## chalcopyrite BeSnAs2 in I-42d, at 300 kelvin
r2SCAN results
cubic forces at classical thermal displacements percent of harmonic: 16
four phonon percent of heat carrying phonons scattering: 8
tunnelling percent of conductivity: 0.00

## VFe4Pt in F-43m
r2SCAN results
unscreened plasma energy of free electrons: 3.68 eV
lowest plasmon: 20.20 eV
plasmonic quality −ε1/ε2 at 633 nm: 0.03
sunlight absorbed by an opaque piece: 38 %
daylight through a 10 nm film: 18 %
mean interband ε2 from 800 to 2500 nm: 51

## YZr11 in P6/mmm
r2SCAN+SOC results
density of states within about 0.4 eV of the Fermi level: 1.165 states/eV per atom

## ZnHgS2 in I-42d
PBEsol results
remark: doubtful
mean electronic relative permittivity: 8.387
long-wavelength refractive index (mean over directions): 2.896

## K2TeI2Cl4 in I4/m
r2SCAN+rVV10 shifted to the HSE06 gap results
refractive index at long wavelengths: 2.18
electronic permittivity: 4.75
refractive index at 589 nm: 2.43
birefringence at long wavelengths: 0.422
birefringence at 589 nm: 0.767
onset of direct absorption at 1 per μm: 2.85 eV

## Li2ZrP2 in P-3m1
r2SCAN results
remark: without LO-TO splitting
top optical phonon: 426 cm-1

## ScMgPd6 in P4/mmm
r2SCAN results
elastic constant (C11): 183 GPa
elastic constant (C12): 134 GPa
elastic constant (C13): 133 GPa
elastic constant (C33): 181 GPa
elastic constant (C44): 78.5 GPa
elastic constant (C66): 79.4 GPa

## BaMg2N2O8 in P-3
r2SCAN results
mean electron mass: 0.60 m_e

## RbGeF2Cl in P21/m
r2SCAN-L results
calculated smallest direct gap: 4.032 eV

## Dy2NiSb4 in P-4m2, (112) face, ISPIN = 1
r2SCAN+rVV10 results
surface energy: 1.13 J/m2

## Cs2RbYF6 in Fm-3m, mobile holes (h⁺)
HSE06+SOC results
highest power factor over relaxation time (300 K): 27 ×10¹⁰ W/(m K² s)
highest power factor over relaxation time (600 K): 28 ×10¹⁰ W/(m K² s)
highest power factor over relaxation time (900 K): 26 ×10¹⁰ W/(m K² s)

## KPuGeO5 in C2/c
r2SCAN results
effective density of valence states at 300 K: 1.3e+20 per cm³
distance to the next valence band of its spin: 0.29 eV
distance to the valence top of the other spin: 1.05 eV

## GdUO4 in I41/amd
r2SCAN results
largest atomic moment: 6.87 μB
magnetisation: 0.90 T
lead of parallel spins over the best other order: -1 meV per magnetic atom

## CdZn3O4 in R3m, -2.4% biaxial strain in the (11-20) plane
r2SCAN+D3(BJ)-ATM results
calculated smallest direct gap: 0.533 eV
experiment: CdZn3O4 (alloy, P63mc): band gap 2.46 eV (film, near-band-edge luminescence)

## CoSi2(111) contact to 1L GaSe
r2SCAN+rVV10 with HSE06 band edges results
remark: this method failed a lab check: a barrier's change between two contacts, against spectra
electron barrier: 1.752 eV
hole barrier: 1.236 eV

## AgIn4Ga2 in Cc
r2SCAN results
electrons per atom (filled shells, Ag 4d): 9.7
band centre from the Fermi level (filled shells, Ag 4d): -5.61 eV
electrons per atom (filled shells, In 5s): 1.3
band centre from the Fermi level (filled shells, In 5s): -4.88 eV
electrons per atom (filled shells, In 5p): 1.7
band centre from the Fermi level (filled shells, In 5p): -3.31 eV